| compound | space group | system | observed | functional | result |
|---|---|---|---|---|---|
| EuBiW2O9 | #62 | - | volume 13.99 Å³/atom (293 K, diffraction) | RPBE | volume 15 Å³ per atom |
| C7H4FeN3O2S2 | #2 | - | - | r²SCAN+rVV10 | distance to the next valence band of its spin 0.01 eV |
| CaZn3O4 | #8 | missing calcium atom | - | r²SCAN with HSE06 band edges | unpaired electrons (charge +3) 1; unpaired electrons (charge +2) 0.00; unpaired electrons (charge +1) 1; unpaired electrons (charge 0) 0.00; unpaired electrons (charge -1) 1; unpaired electrons (charge -2) 0.00 |
| Y3NiSn5 | #189 | - | - | r2SCAN | interband ε2 (3 eV) 15; interband ε2 (5 eV) 6.6 |
| InCuTiCl6 | #149 | - | - | r2SCAN | volume 26 Å³ per atom |
| alpha-strontium metatantalate | - | neutral missing strontium atom, strontium chemical potential at its upper limit | - | r2SCAN | unrelaxed formation energy 11.84 eV; change of net moment 2 μB |
| Sc3InS6 | #15 | temperature: 300 | - | r²SCAN+rVV10 | lattice thermal conductivity in its best direction at 300 K by the Boltzmann equation in r2SCAN 2.76 W/(m K); mean lattice thermal conductivity with one isotope of each element at 300 K by the Boltzmann equation in r2SCAN 2.54 W/(m K); share of the heat-carrying phonons' scattering that is by four-phonon collisions at 300 K by the Boltzmann equation in r2SCAN 6.7 %; free path beyond which half of the heat is carried at 300 K by the Boltzmann equation in r2SCAN 39.3 nm; lattice thermal conductivity along a at 300 K by the Boltzmann equation in r2SCAN 2.40 W/(m K); lattice thermal conductivity along b at 300 K by the Boltzmann equation in r2SCAN 2.51 W/(m K) |
| RhZn3 | #139 | - | - | r2SCAN | elastic constant (C11) 188 GPa; elastic constant (C12) 138 GPa; elastic constant (C13) 126 GPa; elastic constant (C33) 201 GPa; elastic constant (C44) 88.8 GPa; elastic constant (C66) 91.9 GPa |